Values from experiment

- ZnAs (Pbca, Z = 8, 100 K, diffraction): unit cell volume (measured) 311.4 Å³, or 19.46 Å³ per atom
- Tl2Mo6Se6 (Tl2Mo6Se6 type, P63/m, 14 atoms per cell, X-ray diffraction): unit cell volume (measured) 311.4 Å³, or 22.25 Å³ per atom
- TlCl (Pm-3m, 2 atoms per cell): unit cell volume (measured) 56.62 Å³, or 28.31 Å³ per atom
- KEuPdO3 (C2/m, 24 atoms per cell, 294 K, diffraction): unit cell volume (measured) 363.1 Å³, or 15.13 Å³ per atom
- Gd2O2S (hexagonal, P-3m1, 5 atoms per cell): unit cell volume (measured) 85.63 Å³, or 17.13 Å³ per atom
- C3H12PO5N6F (P1, 56 atoms per cell, 297 K, diffraction): unit cell volume (measured) 528.1 Å³, or 9.43 Å³ per atom
- Na5Nd(WO4)4 (I41/a, Z = 4, single crystal, 300 K, single-crystal XRD): unit cell volume (measured) 1533 Å³, or 14.74 Å³ per atom
- TbRhIn (P-62m, 9 atoms per cell, X-ray diffraction): unit cell volume (measured) 189.2 Å³, or 21.02 Å³ per atom
- ThCu2 (AlB2 type, P6/mmm, 3 atoms per cell): unit cell volume (measured) 57.87 Å³, or 19.29 Å³ per atom
- C5H4O (P-1, 40 atoms per cell, 295 K, diffraction): unit cell volume (measured) 371 Å³, or 9.27 Å³ per atom
- ZnCO3 (smithsonite, R-3c, hexagonal axes, 30 atoms per cell): unit cell volume (measured) 281.7 Å³, or 9.39 Å³ per atom
- BiCoO3 (tetragonal perovskite, P4mm, 5 atoms per cell, powder, 5 K): unit cell volume (measured) 65.31 Å³, or 13.06 Å³ per atom
- ScNi2Si2 (tetragonal, I4/mmm, 10 atoms per cell): unit cell volume (measured) 138.8 Å³, or 13.88 Å³ per atom
- Co2FeGa (Fm-3m, Z = 4, polycrystal, 295 K, powder X-ray diffraction): unit cell volume (measured) 189.2 Å³, or 11.83 Å³ per atom
- MgGa2O4 (spinel, Fd-3m, Z = 8): unit cell volume (measured) 567.3 Å³, or 10.13 Å³ per atom
- BaMoO4 (scheelite, I41/a, Z = 4, synchrotron powder X-ray diffraction): unit cell volume (measured) 399.2 Å³, or 16.63 Å³ per atom